Computed values

compound & symmetry & system & method & remark & result & expt. \\
\hline
AlGaMgTe$_2$Se$_2$ & C2, #5 & at 300 kelvin & r2SCAN+rVV10 & - & lattice thermal conductivity along the a axis within a single 100 nm grain 2.9 W/mK; κ$_L$ along b in a single 100 nm grain 3.3 W/mK; lattice thermal conductivity along the c axis within a single 100 nm grain 2.8 W/mK & - \\
SrO(100)/TlAlF$_4$(001) heterojunction & - & - & r2SCAN+rVV10 with HSE06 band edges & - & valence band discontinuity ΔE$_v$ (positive if higher in SrO) 1.49 eV; conduction band discontinuity ΔE$_c$ (positive if higher in SrO) 0.995 eV & - \\
Cd$_2$SrSb$_2$ & P$\bar{3}$m1, #164 & - & optB88-vdW & - & lattice parameter a 4.773 Å; c lattice constant 7.828 Å & a = 4.709, c = 7.822 Å (diffraction) \\
I4/mcm Fe2B(001) on Pm-3m HoTl(100), fit 2 & - & - & r2SCAN+rVV10 & - & ideal work of separation (W$_{sep}$) 4.25 J m⁻²; shortest film–substrate distance 2.70 Å; ΔΦ (Fe$_2$B relative to HoTl) 2.05 eV & - \\
CoNi3Si8 & Cmmm & - & DFT-PBEsol & - & room-temperature resistivity 10 μΩ-cm & - \\
RuO$_4$ & C2/c, #15 & under 3 GPa pressure & DD-PBE0 & - & calculated direct gap E$_g$,dir 4.871 eV & - \\
Np$_2$CaCs$_3$O$_9$ & P3m1, #156 & - & r2SCAN+U & - & E$_{hull}$ 94 meV atom⁻¹; mass density 6.84 g/cm^3 & - \\
ordered Sc$_{0.25}$Ga$_{0.75}$N & Cm, #8 & $\mathrm{Mg_{Sc}}$ center, under the most favorable growth conditions for the defect & r2SCAN with HSE06 band edges & further charges may be stable & energy of defect formation with the Fermi level at the gap centre -0.02 eV & - \\
Au2Cu3 & Fdd2 & - & EAM (force field) & - & cell volume per atom 14 Å^3/atom & - \\
Al$_4$CoCa$_3$O$_{10}$ & Pca2$_1$, #29 & - & r2SCAN+U & - & bandgap pressure coefficient α$_P$ 18.8 meV/GPa; calculated band gap volume deformation potential -1.88 eV; calculated slope of the minimum direct gap vs. ln(V/V$_0$) -1.88 eV; volume scaling exponent of the magnetic moment 0.00; bulk modulus under hydrostatic loading 100 GPa & - \\
Rh$_4$YGe$_2$ & P4$_2$/mnm, #136 & $\mathrm{Ru_{Rh}}$ center, 1-in-16 replacement & DFT (r2SCAN) & - & energy of substitution 0.6 eV & - \\
Sn$_2$RhNi & Pnnm, #58 & - & DFT (r2SCAN) & - & volume-normalised absorption cross-section of a small spherical particle in water over 400–700 nm 20 μm²/μm³; volume-normalised absorption cross-section of a small spherical particle in water over 700–1350 nm 5.8 μm²/μm³ & - \\
FeSi-type CrSi & - & - & r2SCAN+D4 & - & magnetization M 0.3 μB/atom & - \\
CrWTa$_4$ & P4/mmm, #123 & neutral $\mathrm{W_{Cr}}$ center, 24-atom simulation cell, with respect to the elemental phases & hybrid DFT (HSE06) & doubtful: it includes the strain energy of another functional's geometry & formation energy E$_f$ -1.0 eV & - \\
monoclinic TaS$_3$ & - & - & r2SCAN+rVV10 & - & formation enthalpy -1.0 eV per atom & - \\
V$_2$SrNa$_2$O$_7$ & R32, #155 & - & DFT (r2SCAN) & - & calculated bandgap energy 4.0 eV & - \\
Ni$_2$GdO$_4$ & C2/c, #15 & - & r2SCAN+U & - & elastic constant C$_{44}$ 73.2 GPa; elastic constant C$_{55}$ 78.9 GPa; elastic constant C$_{66}$ 69.5 GPa; elastic constant C$_{15}$ 33.7 GPa; elastic constant C$_{25}$ 15.1 GPa; elastic constant C$_{35}$ -3.2 GPa & - \\
ordered Hg$_{0.2}$Zn$_{0.8}$S$_{0.4}$Se$_{0.6}$ & R3m, #160 & - & HISS & without LO-TO splitting & highest phonon wavenumber at q = 0 (without LO–TO splitting) 340 cm-1 & - \\
In$_2$AlRhMg$_2$ & C2/m, #12 & - & hybrid DFT (HSE06) & - & DOS near E$_F$ (about ±0.4 eV) 0.296 states/eV per atom; highest zone-center phonon frequency of the computed cell 348.2 cm-1 & - \\
Heusler MnCo$_2$Si & - & Zn in dilute solid solution & DFT (r2SCAN) & it replaces Mn; with a chemical potential of -1.0 eV for the replaced atom & solution energy relative to the elemental solute 0.30 eV & - \\
WScN$_3$ & P2$_1$/m, #11 & - & DFT (r2SCAN) & - & square root of the a-axis mean-square displacement of Sc at 298 K 0.069 Å; r.m.s. amplitude of vibration of scandium parallel to the b axis at 298 K 0.069 Å; √⟨u_c²⟩ of Sc at 298 K 0.070 Å; square root of the a-axis mean-square displacement of W at 298 K 0.058 Å; r.m.s. amplitude of vibration of tungsten parallel to the b axis at 298 K 0.053 Å; √⟨u_c²⟩ of W at 298 K 0.058 Å & - \\
BaNa$_4$Sb$_2$ & R$\bar{3}$m, #166 & - & r2SCAN+rVV10 & - & Bader partial charge averaged over Na sites 0.77 e; Bader partial charge averaged over Ba sites 1.29 e; Bader partial charge averaged over Sb sites -2.18 e & - \\
Pd$_4$Sr$_2$P$_3$ & I$\bar{4}$m2, #119 & - & DFT (r2SCAN) & - & elastic constant C$_{11}$ 158 GPa; elastic constant C$_{12}$ 79.6 GPa; elastic constant C$_{13}$ 73.3 GPa; elastic constant C$_{33}$ 180 GPa; elastic constant C$_{44}$ 41.4 GPa; elastic constant C$_{66}$ 39.8 GPa & - \\
Al$_2$MgO$_4$ (0 1 0) surface & P2/c, #13 & - & DFT (r2SCAN) & - & specific surface energy 2.0 J m⁻² & Al2MgO4 (spinel, Fd-3m): mean surface energy = 1.8 J/m² (surface enthalpy, average over faces, derived indirectly, oxide melt solution calorimetry) \\